DFT results

HSE06 run on MgZr4Cu [P4/mmm] (remark: without LO-TO splitting) finished: highest zone-center phonon = 219 cm⁻¹
r²SCAN run on LaB6 [Pm-3m] finished: shear modulus = 140 GPa, Young's modulus = 334 GPa, Poisson ratio = 0.19, density = 4.72 g/cm³, hydrostatic bulk modulus = 181 GPa, universal anisotropy index = 0.97; vs measured: Young's modulus = 479 GPa (298 K), Poisson's ratio = 0.2, density = 4.76 g/cm³ (cubic, 298 K), bulk modulus = 164 GPa (CaB6 type)
r²SCAN run on Nb6IrAl (221) [Pm-3] finished: work function = 3.9 eV
HSE06 run on CdZn3O4 [R-3m] finished: calculated band gap = 1.9 eV; vs measured: CdZn3O4 (alloy, P63mc): band gap = 2.46 eV (film, near-band-edge luminescence)
DSH run on Mg2Zn2SeS3 [C2] finished: calculated smallest direct gap = 4.381 eV
r²SCAN run on Sc5MgAl3 [P63/mcm] finished: field gradient Vzz (Mg) = -0.56 ×10²¹ V/m², field gradient's asymmetry (Mg) = 0.00, quadrupole coupling size (Mg) = 2.69 MHz, highest NQR line (Mg) = 0.806 MHz, field gradient Vzz (Al) = -1.19 ×10²¹ V/m², field gradient's asymmetry (Al) = 0.23
PBEsol run on hexagonal ZnTe [P63mc] (remark: doubtful) finished: mean electronic relative permittivity = 8.746, long-wavelength refractive index (mean over directions) = 2.957; vs measured: ZnTe (F-43m): refractive index = 2.76 (at 1240 nm, 298 K); ZnTe (cubic, F-43m): electronic permittivity = 7.3 (300 K)
r2SCAN+rVV10 run on C8H8CuN2O6 [P21/c] finished: bulk over shear modulus = 1.40, longitudinal sound speed = 3.83 km/s, transverse sound speed = 2.32 km/s, mean sound speed = 2.56 km/s, Debye temperature = 357 K, minimum lattice thermal conductivity = 1.0 W/(m K)
HSE06 run on Bi2NiSbO8 [Cmmm] finished: calculated band gap = 0.0 eV
r2SCAN+rVV10 run on Sc2S3 [P-3m1], at 300 K finished: median speed (heat carriers along the worst direction) = 2.7 km/s, median lifetime (heat carriers along the worst direction) = 70 ps
r2SCAN+rVV10 run on amorphous La0.92Hf0.08OxNy (N/(N+O) = 0.08) (remark: a learned potential made the glass) finished: density = 6.41 g/cm³
SOGGA run on BaAu11Zn [P-1], neutral Au vacancy (next to 10 Au), 26-atom cell finished: density of states within about 0.4 eV of the Fermi level = 0.290 states/eV per atom
r2SCAN+rVV10 run on La3YS6 [R-3] finished: highest phonon frequency = 339 cm-1, highest longitudinal phonon frequency at gamma = 338 cm-1, mean phonon frequency = 177 cm-1, Debye temperature of the mean phonon frequency = 339 K, widest phonon gap = 0 cm-1, zero point energy = 32.8 meV/atom
r²SCAN run on NbPdGa [I4mm] finished: interband ε2 (3 eV) = 17, interband ε2 (5 eV) = 13
r2SCAN+U run on BaMgNiF6 [P-31c] finished: field gradient Vzz (F) = 4.41 ×10²¹ V/m², field gradient's asymmetry (F) = 0.75
r²SCAN run on Ba3ZnRu2O9 [P63/mmc] finished: rms displacement along one axis at 0 K (Ba) = 0.037 Å, rms displacement along one axis at 0 K (Zn) = 0.041 Å, rms displacement along one axis at 0 K (Ru) = 0.031 Å, rms displacement along one axis at 0 K (O) = 0.060 Å
r²SCAN run on Ca2ZnGa2 [C2/m] finished: shear modulus = 29.6 GPa, Young's modulus = 73.8 GPa, Poisson ratio = 0.25, density = 4.14 g/cm³, hydrostatic bulk modulus = 48.6 GPa, universal anisotropy index = 0.22
r2SCAN+rVV10 run on amorphous As32Ge18S50 (remark: a learned potential made the glass) finished: mean Born charge (As) = 0.76 e, mean Born charge (Ge) = 2.65 e, mean Born charge (S) = -1.43 e
LDA+U run on CsUF6 [R-3] finished: volume = 17 Å³ per atom; vs measured: volume = 19.58 Å³/atom (diffraction)
r²SCAN run on interface between YAg and SiGe(100) finished: interface energy = -0.73 J/m²
HISS run on NaGaSi (11-20) [P63/mmc], thickness t = 8.2 Å finished: surface electron affinity = 3.5 eV
r2SCAN+U run on Cs2MnF5 [P4/mmm], for T = 300 K finished: lattice thermal conductivity within one 100 nm grain (a) = 0.64 W/(m K), lattice thermal conductivity within one 100 nm grain (b) = 0.64 W/(m K), lattice thermal conductivity within one 100 nm grain (c) = 1.4 W/(m K)
r²SCAN run on SrCu9Si4 (310) [I4/mcm] finished: surface energy = 1.5 J/m²
r²SCAN run on WO3 [I23] finished: calculated band gap = 2.0 eV; vs measured: WO3 (P21/c): band gap = 2.6 eV
HSE06 run on SrAl2Se2S2 [Cccm] finished: electronic permittivity = 4.59, refractive index = 2.14, birefringence = 0.181, reflectance below the gap = 0.132, electronic polarisability = 22.7 Å³ per formula unit
r²SCAN run on AgCo4 [I4/m], on the lattice of IrCo4 finished: magnetic moment = 1.4 μB per atom
r²SCAN run on Mg2RhHg2 [I4/mmm] finished: field gradient Vzz (Mg) = 0.71 ×10²¹ V/m², field gradient's asymmetry (Mg) = 0.00, quadrupole coupling size (Mg) = 3.41 MHz, highest NQR line (Mg) = 1.02 MHz, field gradient Vzz (Rh) = 7.32 ×10²¹ V/m², field gradient's asymmetry (Rh) = 0.00
r2SCAN+rVV10 with HSE06 band edges run on HgInAsSe [R3m], Sn(In), in the growth environment that most promotes this defect (remark: Its formation energy is below zero at every Fermi level, so either the crystal takes up this defect in bulk, or a competing phase that would limit it isn't listed) finished: formation energy with Fermi level in mid gap = -0.31 eV
r2SCAN+SOC run on Zr2Pd2AlSb [I-42d] (remark: The undoped crystal's own electrons and holes change the coefficient by 10 μV/K or more up to 10¹⁹ per cm³ at 600 K and up to 10²⁰ at 900 K, and the second set's often at heavier doping and lower temperature too. Those values, of which some even have their sign reversed, hang on the gap, and on giving electrons and holes the same relaxation time. HSE06 gives these bands a gap of 0.79 eV) finished: undoped conductivity over relaxation time (a, 600 K) = 0.027 ×10¹⁸ per Ω m s, undoped conductivity over relaxation time (a, 900 K) = 0.42 ×10¹⁸ per Ω m s, undoped conductivity over relaxation time (c, 600 K) = 0.020 ×10¹⁸ per Ω m s, undoped conductivity over relaxation time (c, 900 K) = 0.32 ×10¹⁸ per Ω m s
r2SCAN+U run on MgNiP2O7 [C2], (20-1) surface finished: surface energy = 0.9 J/m²
r2SCAN+rVV10 run on C4H6EuN3O7 [P3221] finished: magnetic moment = 0.1 μB per atom
r2SCAN on a learned potential's paths run on 211 MAX phase V2AlC, Al(i) diffusion, path: the easiest finished: migration barrier = 0.26 eV